Calculated properties

We ran hybrid DFT (HSE06) on In substituting for Sn (next to 3 S) in Sn2SSe (R3m) (1 in 14) and found that its calculated width of the largest electronic gap close to E$_{F}$ is 0.360 eV and its calculated occupied-unoccupied gap is 0.000 eV.

We ran DFT (r2SCAN) on As$_{2}$Cr$_{3}$O$_{2}$Sr$_{2}$ (114) (No. 139) (terminated by half a layer of Cr, with SrAs beneath) and found that its γ$_{surf}$ is 1.20 J m⁻².

When marokite (CaMn$_{2}$O$_{4}$) is calculated with HSE06+D3, the calculated E$_{g}$ (direct) is 3.75 eV.

We ran hybrid DFT (HSE06) on hexagonal Ga$_{2}$S$_{3}$ (No. 169) and found that its calculated band gap E$_{g}$ is 2.93 eV. In experiments on Ga2S3 (α), the band gap is 3.42 eV (77 K, transmission and reflectivity).

When spinel N$_{4}$Si$_{3}$ is calculated with DFT (r2SCAN), the density-of-states mass of conduction electrons is 0.83 mₑ, the electron effective density of states (Nc) at 300 K is 1.9e+19 cm^-3, the energy distance from the lowest conduction band to the next is 0.00 eV, the effective mass of holes is 0.88 mₑ, the valence-band density-of-states effective mass is 7.1 mₑ and the effective density of states at the valence band edge at 300 K is 4.8e+20 cm^-3.

When HfPd9Ga2 (P4/mmm) is calculated with DFT (r2SCAN), the enthalpy of formation is -0.62 eV atom⁻¹.

When Cl$_{6}$NiPd (No. 163) is calculated with r2SCAN+U+rVV10, the principal EFG component V$_{zz}$ at the Ni site is 0.38 ×10²¹ V/m², the η$_{Q}$(Ni) is 0.01, the unsigned quadrupole coupling constant (QCC) of Ni is 1.49 MHz, the frequency of the uppermost Ni NQR line is 0.743 MHz, the principal EFG component V$_{zz}$ at the Cl site is 24.0 ×10²¹ V/m² and the η$_{Q}$(Cl) is 0.60.

We ran DFT (r2SCAN) on As$_{2}$O$_{8}$Ra$_{3}$ (No. 166) and found that its density-of-states mass of conduction electrons is 0.35 mₑ, its electron effective density of states (Nc) at 300 K is 5.2e+18 cm^-3, its energy distance from the lowest conduction band to the next is 1.19 eV, its effective mass of holes is 5.8 mₑ, its valence-band density-of-states effective mass is 8.9 mₑ and its effective density of states at the valence band edge at 300 K is 6.6e+20 cm^-3.

When Ag$_{2}$AsCuO$_{4}$ (No. 1) is calculated with the study of doping limits (r2SCAN, against HSE06's band edges), the E$_{C}$ − E$_{F}$ at the n-type doping limit is 0.07 eV.

We ran hybrid DFT (HSE06) on SrMn3(P2O7)2 (P21/c) and found that its high-frequency relative permittivity is 2.78, its refraction index is 1.67, its birefringence magnitude is 0.022, its R (below E$_{g}$) is 0.062 and its electronic part of the polarisability (α$_{el}$) is 24.0 Å³ per formula unit.

We ran DFT (r2SCAN) on Ir$_{2}$NiW (No. 139) and found that its bulk modulus (K) is 333 GPa.

We ran r2SCAN+rVV10 on Fe(N2H5)2(SO4)2 (P-1) and found that its cell volume per atom is 8.5 Å³ per atom. In experiments on Fe(N2H5)2(SO4)2 (P-1), the volume is 8.78 Å³/atom (120 K, diffraction).

When AlCo$_{2}$Si$_{2}$ (No. 164) (-3% (0001) biaxial strain) is calculated with HLE17, the density of states within about 0.2 eV of the Fermi energy is 0.254 states/eV per atom.

When cubic Au(100) covered by monoclinic ZrO$_{2}$(110) is calculated with r2SCAN+rVV10 (remark: this method missed its lab check), the film-normal component of the film material's bulk static dielectric tensor is 21.6 and the bulk high-frequency dielectric constant of the film material along the film normal is 5.01.

When Mg4SnGe (P4/mmm) is calculated with r2SCAN shifted to the HSE06 gap, the calculated onset energy in excess of the band gap E$_{g}$ is 1.30 eV, the direct-transition absorption onset at α = 10 × 10⁴ cm⁻¹ is 2.14 eV, the α$_{direct}$ at λ = 589 nm is 9.7 per μm and the ideal solar cell efficiency for a 0.5 μm thick absorber with direct absorption only is 2.6 %.

When CeFN (No. 129) (temp. 300 K) is calculated with DFT (r2SCAN), the lattice thermal conductivity along the a axis is 9.9 W/m·K, the κ$_{ph}$ ∥ b is 9.9 W/m·K and the κ$_{L}$,c is 5.0 W/m·K.

When Pd$_{3}$PtSe$_{4}$ (No. 84) is calculated with DFT (r2SCAN), the wavelength of the reflectance dip is 440 nm and the R at the reflectance dip is 35 %.

We ran DFT (r2SCAN) on TeTi$_{5}$ (201) (No. 12) and found that its WF is 3.31 eV.

We ran DFT (r2SCAN) on Cu3Ti-type Cu$_{3}$Sn and found that its T$_{c}$ (μ* = 0.10) is 0.00 K and its T$_{c}$ (μ* = 0.16) is 0.00 K.

When Cl$_{8}$H$_{2}$TaTl (No. 2) is calculated with r2SCAN+rVV10, the CBM effective mass is 2.20 mₑ.

When InAlO3 (Pmn21) is calculated with DFT (PBEsol), the enthalpy of formation is -2.05 eV atom⁻¹.

We ran r2SCAN+U on Ni$_{2}$O$_{8}$Se$_{3}$ (No. 15) and found that its energy above the ground-state hull is 20 meV per atom and its calculated density is 4.41 g/cm3.

When NaYP2O7 (P21) is calculated with DFT (r2SCAN), the high-frequency edge of the phonon DOS is 1243 cm⁻¹, the zone-center wavenumber ν$_{LO}$ of the highest longitudinal mode is 1242 cm⁻¹, the phonon band centre is 472 cm⁻¹, the Θ$_{D}$ from the first moment of the phonon DOS is 906 K, the widest gap in the phonon density of states is 158 cm⁻¹ and the phonon zero-point energy E$_{ZP}$ is 87.8 meV per atom.

When Se$_{4}$Ti$_{2}$V (No. 8) is calculated with DFT (r2SCAN), the net magnetization is 0.00 μB/atom.